First-principles data

* In₃YSe₆ (P2₁/m, no. 11): r²SCAN+rVV10 first-order pressure coefficient of the electronic gap 73.0 meV/GPa, calculated band gap volume deformation potential -4.47 eV, calculated V(∂Eg^dir/∂V) -4.30 eV, bulk modulus −V(∂P/∂V) 61.2 GPa
* NaMnF3 (Pnma): r²SCAN+U mean onsite force constant of the sodium atoms 50 N/m, mean onsite force constant of the manganese atoms 176 N/m, mean onsite force constant of the fluorine atoms 83 N/m
* Nb₁₃Ta₃ (Amm2, no. 38): r2SCAN reflectance (λ = 450 nm) 54 %, reflectance (λ = 550 nm) 51 %, reflectance (λ = 633 nm) 52 %, reflectance (λ = 650 nm) 53 %
* bilayer with MoSTe on top of HfSe₂: r²SCAN+rVV10 (remark: unreliable, as it has next to no gap) E_bind 16.04 meV/Å^2, interlayer distance 3.695 angstrom
* CaBa₂B₆O₁₂ (R3̄c, no. 167): r2SCAN electron eff. mass (ab plane) 0.70 m_e, electron effective mass along c 0.41 m_e
* Lu₄Ba₃O₉ (R3, no. 146): r2SCAN ordinary index of refraction no (E ⊥ c) 1.991, index of refraction for c-polarized light 2.027
* BeZnGe2As4 (I-4), neutral Be vacancy, Be-rich: r2SCAN formation enthalpy 2.2 eV
* full-Heusler SnMnRh₂: r²SCAN+D3 atomic volume 15 A^3/atom; vs experimental value: volume 15.27 Å³/atom (diffraction)
* KIBr₂ (P6₃/mmc, no. 194): vdW-DF3-opt1 atomic volume 45 A^3/atom
* BaVP₂O₈ (P1̄, no. 2): r²SCAN+U shifted to the HSE06 gap n (λ = 589 nm, E at 46° to c) 1.83, refractive index at 589 nm for light polarized at 45° to b 1.85, index of refraction at 589 nm along a principal axis tilted 36° from a 2.01
* Ni₉Hf₂Te (P4/mmm, no. 123): r2SCAN atomic volume 13 A^3/atom
* C16 NiZr₂, (110) surface plane, Zr termination above 2 Ni and, on the other side, 2 Zr termination above Zr: r2SCAN mean E_surf 2.01 J/m2, mean tensile surface stress averaged over in-plane directions 1.2 N/m
* Cu₂HgFrS₂ (C2/m, no. 12): PBEsol density of states N(E) averaged over approximately EF ± 0.2 eV 0.571 states/eV per atom, Hill-averaged shear modulus GH 8.98 GPa, E_VRH 23.73 GPa, Hill-averaged Poisson ratio 0.321, isotropic aggregate VP 2.371 km s⁻¹, vt (polycrystal) 1.217 km s⁻¹
* CaO (P63/mmc), +1.5% biaxial strain in the (0001) plane: HSE06+BSE binding energy of the lowest Q = 0 exciton 0.680 eV, lowest dipole-allowed exciton energy 4.480 eV, RI at 589 nm (incl. excitons) 2.043; vs experimental value: unstrained CaO (lime, cubic, Fm-3m): refractive index 1.84 (at 589 nm)
* NbRu6Si5 (Cmmm): HSE03 atomic volume 13 A^3/atom
* AuRhLa₂ (Amm2, no. 38): r2SCAN DOS(EF) 0.60 per eV per atom
* schafarzikite-type MgSb₂O₄, Oᵢ center: r²SCAN with HSE06 band edges charge-state transition level (0/2+) referenced to the VBM 0.91 eV, charge-state transition level (0/2+) under the CBM 2.52 eV, charge-state transition level (2−/1−) referenced to the VBM 2.27 eV, charge-state transition level (2−/1−) under the CBM 1.16 eV
* rock-salt scandium monobismuthide (Fm3̄m, no. 225), (100) surface plane, ScBi termination above ScBi: r²SCAN+rVV10 mean in-plane tensile surface stress 1.3 N/m
* Ti₃Cu₂P₆TeO₂₄ (R3, no. 146): r2SCAN theoretical density 3.51 g/cm^3
* MgCaS₂ (R3̄m, no. 166): r2SCAN bulk modulus B 70 GPa
* Fe₄MgB₄ (P4₂/n, no. 86): r2SCAN principal component of the electric field gradient at the boron site 1.55 ×10²¹ V/m², η of the EFG at B 0.10, magnitude of the B quadrupole coupling constant 1.52 MHz, max. NQR freq. (B) 0.761 MHz
* Zn₃Pd₂Mg (P6/mmm, no. 191): r2SCAN phonon resistivity ρph perpendicular to c at T = 300 K 15.00 μΩ-cm, ρph(300 K) along c 5.924 μΩ-cm, electron-phonon coupling strength λ 0.411, electron mean free path at 300 K 12.71 nm
* BaCa2Ti2O7 (I4/mmm), O vacancy, site 4e at 0 0 0.3: r²SCAN with HSE06 band edges (remark: further charges may be stable; The perfect crystal gains by a distortion that a defect or a carrier set off in another calculation, so it is probably unstable at 0 K, and these numbers are for the undistorted form) charge-state transition level (1+/2+) referenced to the VBM 3.25 eV, charge-state transition level (1+/2+) under the CBM 0.00 eV, charge-state transition level (0/1+) referenced to the VBM 3.25 eV, charge-state transition level (0/1+) under the CBM 0.00 eV
* Ga₂InAg (P2₁/m, no. 11): r2SCAN Ag 4d PDOS at EF (states/eV/Ag atom) 0.067, In 5s PDOS at EF (states/eV/In atom) 0.13, In 5p PDOS at EF (states/eV/In atom) 0.28, Ga 4s PDOS at EF (states/eV/Ga atom) 0.11, Ga 4p PDOS at EF (states/eV/Ga atom) 0.31